Computed values

[Stillinger-Weber (force field)] Cd₇S₂Te₅ (space group No. 160): atomic volume = 31.2 Å³ per atom
[r2SCAN+rVV10] Al₄SnSe₇ (space group No. 31): effective mass of electrons along the crystallographic c axis = 0.30 m_e, me* along b = 2.7 m_e, electron effective mass along the a axis = 9.1 m_e
[r2SCAN] IrCo (space group Pm-3m) (remark: not the ground state): elastic stiffness constant C12 = 229.1 GPa, elastic stiffness constant C44 = 171.8 GPa, largest local spin magnetic moment μ_spin = 2.314 μB, polycrystalline Poisson's ratio ν (Hill average) = 0.332, longitudinal wave speed cL in a polycrystal = 4.930 km s⁻¹, polycrystalline transverse sound velocity = 2.473 km s⁻¹
[r2SCAN+U] Sr₃Cr₂O₈ (space group No. 5): electric field gradient (EFG) Vzz at chromium nuclei = 7.95 ×10²¹ V/m², EFG asymmetry parameter η at the Cr site = 0.61, unsigned quadrupole coupling constant (QCC) of Cr = 28.8 MHz, highest zero-field quadrupole resonance frequency of the Cr nuclei = 15.3 MHz
[r2SCAN] Sc₅RhPd₄ (space group No. 123): atomic volume = 17.6 Å³ per atom
[r2SCAN+rVV10] BaZr₄S₈ (space group No. 166) (remark: metallic, and in good metals electrons carry most of the heat): B/G ratio = 1.59, compressional wave velocity = 4.67 km s⁻¹, transverse speed of sound = 2.73 km s⁻¹, mean sound speed = 3.03 km s⁻¹, TD = 302 K, theoretical minimum κL = 0.63 W/(m K)
[PBEsol] CoPd₂Ni₄ (space group No. 160): unit cell dimension a = 2.575 Å, unit-cell parameter c = 43.14 Å
[r2SCAN] Bi₂Cu₂O₂TeSe (space group No. 99), (100) slab, terminated by BiCuOTe over BiCuOSe, from the bulk band edges: surface ionization potential = 4.05 eV
[r2SCAN] Cu3Ag4 (space group I4/mmm): bulk modulus B0 = 120 GPa
[PBEsol] YbCrO₃ (space group No. 62): unit cell dimension a = 5.491 Å, lattice parameter b = 7.409 Å, unit-cell parameter c = 5.113 Å [observed: a = 5.489, b = 7.471, c = 5.183 Å (powder, X-ray diffraction, on the paper's own axes)]
[HSE06+SOC] Rb2PO3F (space group Pnma), electrons: Seebeck coefficient at 600 K and a carrier concentration of 1e+18 cm⁻³ = -489 μV K⁻¹, Seebeck coefficient at 600 K and a carrier concentration of 1e+19 cm⁻³ = -293 μV K⁻¹, Seebeck coefficient at 600 K and a carrier concentration of 1e+20 cm⁻³ = -120 μV K⁻¹
[r2SCAN] BeTe (space group No. 216), at a temperature of 600 K: phonon thermal conductivity = 37 W/(m K), isotopically pure lattice thermal conductivity = 49 W/(m K), polycrystalline lattice thermal conductivity (100 nm grain size) = 19 W/(m K), thermal diffusivity due to phonons = 22 mm²/s, CV per unit volume = 1.74 MJ/(m³ K), heat-capacity-weighted anharmonic phonon linewidth as a percentage of frequency = 0.77
[r2SCAN] SrHfS₃ (space group No. 161): E_hull = 51 meV/atom, cohesive energy = 5.45 eV per atom, D_calc = 5.04 g/cm³, formation energy per atom including spin-orbit coupling = -2.045 eV per atom
[r2SCAN] GdWGe (space group P4/nmm): average formation energy E_f for a vacancy set = 1.77 eV
[r2SCAN] SrCa₂Ge₄ (space group No. 71): C_abs/V of a small sphere in water (400–700 nm) = 9.6 μm²/μm³, C_abs/V of a small sphere in water (700–1350 nm) = 12 μm²/μm³
[HSE06+SOC] chalcopyrite CdSiAs₂, electrons: peak thermoelectric power factor per relaxation time at 300 K for a thermopower magnitude of 100 μV/K or more = 1.2 ×10¹⁰ W/(m K² s)